| formula | space group | method | result | lab value |
|---|---|---|---|---|
| FMn$_3$O$_{12}$Sr$_5$ | P6$_3$/m | HSE06 hybrid DFT | calculated least direct gap 3.57 eV | - |
| GeIn$_2$Te | I$\bar{4}$2d | r2SCAN+rVV10 | calculated least direct gap 0.24 eV | - |
| AgCaSe$_3$Y | P2$_1$/m | HSE06 hybrid DFT | calculated least direct gap 1.62 eV; calculated band gap with spin-orbit coupling 1.57 eV | - |
| HgGaO2 | C2/m | HSE06 hybrid DFT | calculated least direct gap 1.35 eV; calculated band gap with spin-orbit coupling 0.12 eV | - |
| AgF$_6$Ra$_2$ | Cmce | HSE06 hybrid DFT | calculated least direct gap 2.91 eV; calculated band gap with spin-orbit coupling 2.69 eV | - |
| Ac$_4$O$_5$S | P$\bar{3}$m1 | HSE06 hybrid DFT | calculated least direct gap 4.33 eV; calculated band gap with spin-orbit coupling 4.23 eV | - |
| F$_6$MgSrV | P$\bar{3}$1c | HSE06 hybrid DFT | calculated least direct gap 3.57 eV | - |
| C$_{14}$H$_8$S$_4$ | P$\bar{1}$ | HSE06 hybrid DFT | calculated least direct gap 2.78 eV; calculated band gap with spin-orbit coupling 2.77 eV | - |
| At$_2$SnY$_2$ | R$\bar{3}$m | HSE06 hybrid DFT | calculated least direct gap 0.93 eV; calculated band gap with spin-orbit coupling 0.00 eV | - |
| I$_9$Nb$_6$S | P$\bar{1}$ | HSE06 hybrid DFT | calculated least direct gap 1.07 eV | - |
| CdHfO$_3$ | R$\bar{3}$ | HSE06 hybrid DFT | calculated least direct gap 4.76 eV | - |
| C$_{10}$H$_{15}$Cl$_2$CrO | P$\bar{1}$ | r2SCAN+rVV10 | calculated least direct gap 1.43 eV | - |
| K$_2$O$_8$V$_2$Zr | P$\bar{3}$ | r2SCAN meta-GGA | calculated least direct gap 3.95 eV | - |
| 6H-perovskite Ba$_3$CoO$_9$Sb$_2$ | - | HSE06 hybrid DFT | calculated least direct gap 3.62 eV; calculated band gap with spin-orbit coupling 3.58 eV | - |
| K$_2$O$_4$Re | C2/m | HSE06 hybrid DFT | calculated least direct gap 2.30 eV | - |
| C$_6$H$_4$AgNO$_2$ | P2$_1$/c | HSE06 hybrid DFT | calculated least direct gap 3.66 eV; calculated band gap with spin-orbit coupling 3.63 eV | - |
| LuTe$_2$Tl | R$\bar{3}$m | HSE06 hybrid DFT | calculated least direct gap 2.06 eV; calculated band gap with spin-orbit coupling 0.82 eV | - |
| F$_6$HgNiZn | P$\bar{3}$1c | HSE06 hybrid DFT | calculated least direct gap 3.65 eV; calculated band gap with spin-orbit coupling 3.58 eV | - |
| AgLi$_2$SbSe$_4$ | I$\bar{4}$ | r2SCAN+rVV10 | calculated least direct gap 1.17 eV; calculated band gap with spin-orbit coupling 1.09 eV | - |
| Fe$_2$Mg$_2$Se$_5$ | C2/m | r2SCAN+rVV10 | calculated least direct gap 0.58 eV | - |
| NiO$_6$OsRa | P312 | HSE06 hybrid DFT | calculated least direct gap 1.38 eV; calculated band gap with spin-orbit coupling 1.33 eV | - |
| CeYbS3 | Cmcm | HSE06 hybrid DFT | calculated least direct gap 1.37 eV | CeYbS3 (Pnma): optical gap 1.3 eV (roughly, at an unstated temperature, by diffuse reflectance) |
| LiGdSeS | R3m | HSE06 hybrid DFT | calculated least direct gap 2.64 eV | - |
| ordered CrSBr$_{0.5}$Cl$_{0.5}$ | Pmm2 | HSE06 hybrid DFT | calculated least direct gap 1.81 eV | - |
| H$_3$KO$_6$Se$_2$ | Pbcn | r2SCAN meta-GGA | calculated least direct gap 5.15 eV | optical gap 4.88 eV (single crystal, 293 K, optical absorption edge) |
| AsBiNa$_2$Te$_4$ | P2/m | r2SCAN+rVV10 | calculated least direct gap 1.28 eV; calculated band gap with spin-orbit coupling 0.73 eV | - |
| InTe$_2$Y | C2/m | HSE06 hybrid DFT | calculated least direct gap 1.05 eV; calculated band gap with spin-orbit coupling 0.93 eV; calculated least direct gap with spin-orbit coupling 0.93 eV | - |
| AsN$_3$Th$_3$ | R$\bar{3}$ | HSE06 hybrid DFT | calculated least direct gap 1.12 eV; density 8.95 g/cm³; energy above competing phases -4 meV/atom | - |
| BaBiCuF$_7$ | Pc | r2SCAN meta-GGA | calculated least direct gap 1.47 eV | - |
| Se$_3$SnZr | Pnma | HSE06 hybrid DFT | calculated least direct gap 1.19 eV; calculated band gap with spin-orbit coupling 1.16 eV; calculated least direct gap with spin-orbit coupling 1.16 eV | band gap 1.0 eV (orthorhombic needle-like phase, single crystal, 300 K, spectroscopic ellipsometry), band gap 1.07 eV (orthorhombic needle-like phase, powder, diffuse reflectance) |
| O$_4$RhTa | Pbcn | HSEsol | calculated least direct gap 2.16 eV; calculated band gap with spin-orbit coupling 2.15 eV; density 8.92 g/cm³; energy above competing phases 44 meV/atom | - |
| ZnInON | Pmc21 | HSE06 hybrid DFT | calculated least direct gap 1.11 eV; calculated band gap with spin-orbit coupling 1.09 eV; calculated least direct gap with spin-orbit coupling 1.11 eV | - |